Computed values

Formula	Space group	System	Functional	Remark	Result	measured
Al3BC3	P6_3cm	Be at the B position (Be_B), on the 4b lattice site, (x, y, z) = (1/3, 2/3, 0.26)	r2SCAN with HSE06 band edges	-	charge-state transition level (0/-1) referenced to the VBM 0.16 eV; charge-state transition level (0/-1) under the CBM 2.42 eV	-
hcp gold	P6_3/mmc	-	r2SCAN+rVV10	-	shear modulus G 27 GPa; Young's modulus 78 GPa	Au (Fm-3m): shear modulus 27.5 GPa, Young's modulus 79 GPa (annealed)
Sc3Fe7B2	R-3m	-	r2SCAN + spin-orbit coupling	-	magnetocrystalline anisotropy energy 0.060 meV per magnetic atom; anisotropy field Ba 1.2 T; hardness parameter κ 0.78; theoretical limit of the magnetic energy product (BH)_max 185 kJ/m³; spin part of the magnetisation 0.96 T	-
NaLi2PbF8	P2/m	-	r2SCAN meta-GGA	-	total spin magnetic moment with spin-orbit coupling 1.00 μB per formula unit	-
Ga7InBa2	P-4m2	neutral Ba on the Ga site (Ba_Ga) (site 2 of 5), simulation box of 30 atoms	DFT (PBEsol)	-	D(E) averaged from about 0.4 eV below to about 0.4 eV above EF 0.313 states/eV per atom	-
spinel nickel orthogermanate	-	(001) plane strained biaxially by +1%	HSE06 hybrid DFT	-	max. atomic spin moment ms 1.741 Bohr magnetons; energy difference ΔE with respect to the unstrained lattice 1.958 meV/atom; half-trace of the in-plane stress tensor (compression negative) 3.110 GPa	unstrained Ni2GeO4 (spinel, Fd-3m): ordered moment 2.2 μB (for Ni, neutron diffraction)
MoO2(100) [P4_2/mnm]/RuAs2(010) [Pnnm]	-	-	r2SCAN+rVV10	this method failed a lab check: work of separation	ideal work of separation 0.76 J/m2	-
CoNi2Zn	Cmmm	-	r2SCAN meta-GGA	-	ρ × λ (worst axis) 10.6 ×10⁻¹⁶ Ω m²; degree of spin polarization of the current 43 %	-
PuAlF6	Fm-3m	-	r2SCAN+U	-	convex hull distance ΔE_hull 94 meV/atom; mass per unit volume 4.63 g cm⁻³	-
Cs3SiTe3	C2/m	-	r2SCAN+rVV10	-	average Bader volume per Cs atom 41.5 Å3; average Bader volume per Si atom 17.1 Å3; average Bader volume per Te atom 54.8 Å3	-
Zr4Mg2Sc	Cmmm	-	r2SCAN meta-GGA	-	hyperbolic spectral bandwidth Δ(ħω) 0.00 eV; average imaginary part of the interband relative permittivity (800–2500 nm) 52	-
TlAgPtH6	P312	-	r2SCAN meta-GGA	-	electron effective mass 0.35 m_0	-
In2GeS4	C2/m	-	r2SCAN meta-GGA	-	cell volume per atom 22.4 Å³/atom	-
YNi2GaSi	P4/nmm	-	r2SCAN meta-GGA	-	electric field gradient Vzz at Y 3.74 ×10²¹ V/m²; Y-site field-gradient asymmetry parameter 0.00; electric field gradient Vzz at Ga -3.53 ×10²¹ V/m²; Ga-site field-gradient asymmetry parameter 0.00; magnitude of the Ga quadrupole coupling constant 14.6 MHz; max. NQR freq. (Ga) 7.30 MHz	-
MgAl2O4(110) [Fd-3m]/InGaAs2(112) [P-4m2] [zincblende (110)]	-	-	r2SCAN+rVV10	-	ideal work of separation 1.14 J/m2; shortest nearest-neighbour distance across the interface 1.94 Å; interfacial dipole -0.30 eV	-
Zn2BiSbO6	R3	-	r2SCAN meta-GGA	-	spontaneous polarisation 36.9 μC/cm²; ferroelectric switching barrier (upper bound) 2.2 meV/atom; upper bound to the double-well depth of the polar distortion 2.2 meV/atom; upper bound on the ideal switching field 1.3 MV/cm; nonpolar reference energy per atom above the polar state 2.2 meV/atom	-
cobalt-iron-phosphorus glass (44 at.% Co, 36 at.% Fe and 20 at.% P)	-	-	r2SCAN meta-GGA	a learned potential made the glass	harmonic specific heat at 100 K 0.243 J g⁻¹ K⁻¹; harmonic specific heat at 150 K 0.334 J g⁻¹ K⁻¹; harmonic specific heat at 200 K 0.384 J g⁻¹ K⁻¹; harmonic specific heat at 250 K 0.413 J g⁻¹ K⁻¹; harmonic specific heat at 300 K 0.431 J g⁻¹ K⁻¹; harmonic specific heat at 400 K 0.450 J g⁻¹ K⁻¹	-
rhombohedral lanthanum aluminum oxide	-	Cr at the Al position (Cr_Al), under the most favorable growth conditions for the defect	r2SCAN with HSE06 band edges	-	ΔEf(q = +3) with the Fermi energy at the VBM -3.39 eV; ΔEf(q = +2) with the Fermi energy at the VBM -2.78 eV; ΔEf(q = +1) with the Fermi energy at the VBM -1.67 eV; ΔEf(q = 0) with the Fermi energy at the VBM 0.15 eV; ΔEf(q = -1) with the Fermi energy at the VBM 5.67 eV	-
GaLa3Te2	Fddd	-	r2SCAN+rVV10	-	E_form -1.45 eV per atom	-
α-silver neptunyl(V) selenite	-	-	r2SCAN meta-GGA	-	cell volume per atom 14.9 Å³/atom	volume 14.72 Å³/atom (193 K, diffraction)
ScEr2Li3Se6	C2/m	-	r2SCAN meta-GGA	4f levels left out	convex hull distance ΔE_hull 4 meV/atom; mass per unit volume 5.50 g cm⁻³	-
Cu2YbLiP2	P-3m1	-	r2SCAN meta-GGA	-	bulk modulus K 93 GPa	-
KGd(SO4)2·H2O	P2_1/c	-	r2SCAN meta-GGA	-	magnitude of the Gd quadrupole coupling constant 168 MHz; max. NQR freq. (Gd) 92.2 MHz	-
SnZr3O8	I-42m	(001) facet, terminated by 2 O over 2 Zr and, on the other side, terminated by 2 O over ZrSn	r2SCAN meta-GGA	-	mean specific surface energy 1.29 J/m2; filled surface-state level above Ev 0.51 eV; depth of empty surface states below the conduction band minimum 0.65 eV; mean tensile surface stress τ (in-plane average) 2.6 N/m	-
HfO2(001) [Pbca] on an Al2O3(01-12) [R-3c] substrate	-	-	r2SCAN+rVV10 with HSE06 band edges	-	Ev(HfO2) - Ev(Al2O3) 0.210 eV; Ec(HfO2) - Ec(Al2O3) -1.98 eV	-
Bi3SbS6	P2_1/m	-	HSE06 + spin-orbit coupling	-	Seebeck coefficient S of the undoped material at 600 K -622 μV/K; Seebeck coefficient S of the undoped material at 900 K -415 μV/K	-
GaHgNaBr4	C2/m	-	r2SCAN+rVV10	-	cell volume per atom 32.6 Å³/atom	-
BaAu2O4(112) [I4_1/a]/CdTe(110) [F-43m]	-	-	r2SCAN+rVV10	-	shortest nearest-neighbour distance across the interface 2.16 Å; interfacial dipole -0.248 eV	-
FeTiAs	Pnma	-	r2SCAN meta-GGA	-	shear modulus G 78 GPa; Young's modulus 200 GPa	-
Sn9TiO20	C2/m	O interstitial (O_i)	r2SCAN with HSE06 band edges	-	charge-state transition level (+2/+1) referenced to the VBM 0.07 eV; charge-state transition level (+2/+1) under the CBM 3.20 eV; charge-state transition level (+1/0) referenced to the VBM 0.89 eV; charge-state transition level (+1/0) under the CBM 2.38 eV; charge-state transition level (0/-1) referenced to the VBM 3.09 eV; charge-state transition level (0/-1) under the CBM 0.18 eV	-
AlCu5Co2	R-3m	-	DFT (PBEsol)	-	length of lattice vector a 2.538 Å; c 49.48 Å; mass per unit volume 8.347 g cm⁻³; average distance from each atom to its closest neighbor 2.512 Å; smallest first-neighbour distance of copper 2.500 Å; largest Cu–ligand distance in the first coordination shell 2.577 Å	-
Rh3Sc2Si	P6_3/mmc	-	r2SCAN meta-GGA	-	ħω_p 3.30 eV; RMS Fermi velocity 3.55 ×10⁵ m/s; bulk resistivity × electron mean free path 17.4 ×10⁻¹⁶ Ω m²; minimum unscreened plasma frequency 2.41 eV; max. plasma freq. 4.59 eV; figure of merit ρλ along the optimal transport axis 10.4 ×10⁻¹⁶ Ω m²	-